r2SCAN run on tetragonal IrMn2Ni (P4/mmm, tetragonal) finished: density = 11.68 g/cm³, energy above competing phases = 7 meV/atom, cohesive energy = 4.93 eV/atom, states at Fermi level = 0.86 per eV per atom
PBE force theorem, mean field run on hexagonal CoMnSi (P-62m, hexagonal), transition: Curie finished: mean-field Curie temperature by the force theorem = 914 K
r²SCAN+rVV10 run on tetragonal As2NaRu2 (I4/mmm, tetragonal) finished: volume = 18 Å³ per atom
PBEsol run on hexagonal rhenium diboride, 4 GPa finished: phonon-limited resistivity at 300 K = 6 μΩ cm
Stillinger-Weber (force field) run on tetragonal ordered HgTe0.5S0.5 (P-4m2, tetragonal) finished: volume = 29 Å³ per atom
PET-OMAD-S (machine-learned potential) run on CsCl-type AgY finished: shear modulus (Hill average) = 27.64 GPa, Young's modulus (Hill average) = 72.98 GPa, elastic constant C11 = 92.86 GPa, elastic constant C12 = 55.16 GPa, elastic constant C44 = 35.72 GPa, highest zone-centre vibration of the computed cell = 155.8 cm⁻¹; vs experiment: C11 = 102.4 GPa (300 K, experiment quoted from Morris et al. 2004), C12 = 54 GPa (300 K, experiment quoted from Morris et al. 2004), C44 = 37.2 GPa (300 K, experiment quoted from Morris et al. 2004)
the Bethe-Salpeter equation (on r²SCAN's bands) run on tetragonal CdCs2H4 (I4/mmm, tetragonal) finished: binding energy of the lowest singlet exciton by the Bethe-Salpeter equation = 0.269 eV, height of the first bright exciton above the lowest singlet = 1 meV, separation of the lowest singlet from the first that isn't dark = 1 meV
LDA run on cadmium telluride, +2% biaxial (001) strain at constant perpendicular cell length finished: lowest optical phonon at the zone centre (negative if imaginary) = 137.4 cm⁻¹
PBEsol run on monoclinic CCoMnSiSm (C2/m, monoclinic) (remark: 4f moments left out) finished: magnetic moment = 0.0 μB per atom
r²SCAN+rVV10 run on orthorhombic Cs3S4V (Pnma, orthorhombic) finished: calculated Kane energy of the transition across the least direct gap = 0.00 eV
a study of an altermagnet's splitting in HSE06 (with r²SCAN+U's k-mesh correction) run on tetragonal Fe3O4Zn (P42/mmc, tetragonal) (remark: from a coarse k-mesh) finished: mean altermagnetic splitting in HSE06 = 0.793 eV
r2SCAN run on Cu2Cd3O4Cl2 (I4/mmm) finished: density = 6.52 g/cm³, energy above competing phases = 147 meV/atom, cohesive energy = 3.23 eV/atom
r2SCAN run on KBa2Zn2N3 (I4/mmm) finished: density = 4.60 g/cm³, energy above competing phases = 89 meV/atom, cohesive energy = 3.16 eV/atom
RPBE run on hexagonal Ag3Ir (P-6m2, hexagonal) finished: volume = 17 Å³ per atom
r2SCAN run on orthorhombic Cd3SeTe2 (Imm2, orthorhombic), +1.5% biaxial strain parallel to (010) finished: lattice constant a = 4.613 Å, lattice constant b = 13.44 Å, lattice constant c = 6.496 Å, density = 5.537 g/cm³, mean distance to the nearest neighbour = 2.738 Å, shortest distance from Se to its first shell of neighbours = 2.673 Å
r²SCAN+rVV10 run on tetragonal rubidium tetrachloroferrate(III) (I-42m, tetragonal) finished: density = 2.45 g/cm³, energy above competing phases = 13 meV/atom, cohesive energy = 3.43 eV/atom
r2SCAN run on tetragonal LaRuSi2Tc (I-4m2, tetragonal) finished: formation energy = -0.8 eV per atom
HSE06 run on K3CoO2(O2) (Pmmm) finished: density = 2.41 g/cm³
PET-OMat, harmonic (on a structure that the potential relaxed and DFT didn't) run on tetragonal lanthanum sesquicarbide (I4/mmm, tetragonal) finished: lowest optical phonon at Γ (negative if imaginary) by a learned potential = 96 cm⁻¹, highest phonon at Γ without the LO shift by a learned potential = 1494 cm⁻¹, lowest phonon among the waves that double the cell (negative if imaginary) by a learned potential = -33 cm⁻¹, most imaginary phonon (negative, or 0 if there is none) by a learned potential = -33 cm⁻¹, top of the phonon spectrum by a learned potential = 1499 cm⁻¹
r2SCAN run on orthorhombic lithium digermanate (Ccc2, orthorhombic) finished: density = 3.52 g/cm³, energy above competing phases = 26 meV/atom, cohesive energy = 4.79 eV/atom
HSE06 run on monoclinic O4SeTi (P21/c, monoclinic) finished: formation energy = -1.9 eV per atom
PBE run on Ge2Si (I41/amd), +3% biaxial strain in the (001) plane finished: volume = 24 Å³ per atom
PBEsol run on delafossite copper gallium oxide (R-3m, rhombohedral), uniaxial strain ∥ [0001]: +1.2% finished: electron effective mass = 0.46 electron masses
r2SCAN run on orthorhombic FORh (Pmn21, orthorhombic) finished: electronic permittivity by r2SCAN = 11.72
LDA run on hexagonal germanium carbide (P63/mmc, hexagonal), isolated sheet, 5-layer finished: cleavage energy = 0.2 J/m²
r2SCAN run on PrAgSn (P63mc) finished: bulk modulus = 71 GPa
PBE0@PBE run on tetragonal ordered Na0.5Li0.5H (P4/mmm, tetragonal) finished: calculated band gap = 5.4 eV
HSE06+D3 run on monoclinic AsHSi (P21/m, monoclinic) finished: formation energy = 0.0 eV per atom
HSE06 under pressure (with r²SCAN+rVV10's cells and pressures) run on RbKSe (Pnma) finished: HSE06 gap's slope with the logarithm of the volume = -3.73 eV, least direct HSE06 gap's slope with the logarithm of the volume = -3.73 eV
HSE06@PBE run on rhombohedral MoSTe (R3m, rhombohedral), +2.4% biaxial strain parallel to (0001) finished: calculated band gap = 0.7 eV
r2SCAN run on RbAlMo2O8 (P-3m1) finished: electron self-trapping energy = 0.85 eV, depth of the self-trapped electron's level = 1.99 eV
r2SCAN run on orthorhombic ordered Zr0.25Ti0.75Rh (Cmmm, orthorhombic) finished: states at Fermi level = 0.92 per eV per atom